[DFT (PBEsol)] cubic AgNi2Si (Fm-3m): formation energy = -0.13 eV/atom
[r2SCAN+rVV10] trigonal Pd2HgTe3 (P-3m1): density = 9.00 g/cm³, energy above competing phases = -31 meV/atom, cohesive energy = 3.20 eV/atom, states at Fermi level = 0.22 per eV per atom
[DFT (PBEsol)] Ba3PbSe4 (Pm-3m): mean electronic relative permittivity = 7.880, long-wavelength refractive index (mean over directions) = 2.807, birefringence (extraordinary less ordinary index) = 0.000
[LDA+U] rhombohedral FeRuTi2O6 (R3): magnetic moment = 0.40 μB/atom
[DFT-LDA] trigonal ZnMgO2 (P3m1), +0.75% biaxial strain in the (0001) plane: energy relative to the unstrained cell = 0.907 meV/atom, mean in-plane stress, positive in tension = 1.580 GPa
[PBEsol with Hubbard-I f levels] Mg2Ni3Si-type GaRh3Sm2: computed gap in the Hubbard-I limit, where it is zero or a 4f level sets it = 0.0 eV
[HSE06@PBE] Tl3TaSe4 (I-43m), on the lattice of Tl3TaS4: computed smallest direct gap = 2.585 eV
[PBE0] ilmenite-type magnesium metagermanate (R-3): formation energy = -2.21 eV/atom [expt.: MgGeO3 (phase not stated): formation enthalpy = -1208.3 kJ/mol, or -2.5046 eV/atom (298 K)]
[r2SCAN+D3] NaLi2VO4 (I-42m): density = 2.88 g/cm³, energy above competing phases = 4 meV/atom
[DFT (r2SCAN)] monoclinic lithium rhodate(IV) (C2/m): formation energy = -1.59 eV/atom
[PET-OMAD-S (machine-learned potential)] tetragonal thallium indium diselenide (I4/mcm) (remark: without LO-TO splitting): highest zone-center phonon = 227 cm-1
[r2SCAN+rVV10] monoclinic Ga2OF2 (C2/c): computed band gap = 4.31 eV
[DFT (PBEsol)] trigonal WNbCN (P3m1): resistivity times mean free path, ρλ (in the basal plane) = 20.30 10⁻¹⁶ Ω m², resistivity times mean free path, ρλ (along c) = 21.73 10⁻¹⁶ Ω m²
[r2SCAN, averaged at 300 K] ZnSiAsP (Pmm2): mean hole mass = 0.30 mₑ
[r2SCAN+rVV10] orthorhombic ZrRb2S3 (Cmcm), gap: HSE06, wavelength: 589, thickness: 500: computed Kane energy of the transition across the least direct gap = 0.77 eV
[hybrid DFT (HSE06)] trigonal Au3KS2 (P-3m1): computed band gap = 2.02 eV
[DFT (PBE)] orthorhombic Pb3O5Se (Cmc2_1): formation energy = -1.04 eV/atom
[DFT (r2SCAN)] hexagonal SrGe3 (P6_3/mmc): formation energy = -0.30 eV/atom
[r2SCAN+rVV10] trigonal ThNa2P2 (P-3m1): volume = 24.3 Å³/atom
[PBE+D4] tetragonal bismuth oxyselenide (I4/mmm), +2.25% biaxial strain in the (001) plane, other dimensions held (remark: doubtful: the gap is so narrow that the bands may be inverted): electron effective mass = 0.14 m_e [expt.: unstrained Bi2O2Se (tetragonal anti-ThCr2Si2 type, I4/mmm): electron mass = 0.17 m_e (single crystal, in the basal plane, Shubnikov-de Haas)]
[DFT (PBE)] rhombohedral PbRb4Cl6 (R-3c): electron effective mass = 2.59 m_e
[PET-MAD-S 1.6 (machine-learned potential)] cubic boron nitride (F-43m), -2% biaxial strain in the (110) plane: mean lattice thermal conductivity at 300 K = 979.0 W/(m K), mean lattice thermal conductivity at 300 K with a single isotope of each element = 1911 W/(m K) [expt.: unstrained BN (cubic, F-43m): thermal conductivity = 6 W/(cm K) (300 K)]
[DFT (r2SCAN)] cubic TlLa3H (Pm-3m): largest atomic moment = 0.20 μB, magnetisation = 0.19 T, size of the spin polarisation at Fermi level = 24 %, lead of parallel spins over the best other order = 33 meV per magnetic atom
[DFT (PBE)] Si3Ge2Sn (Imm2), (100) surface, 4.1 Å film, hydrogen-capped: surface ionization energy = 4.85 eV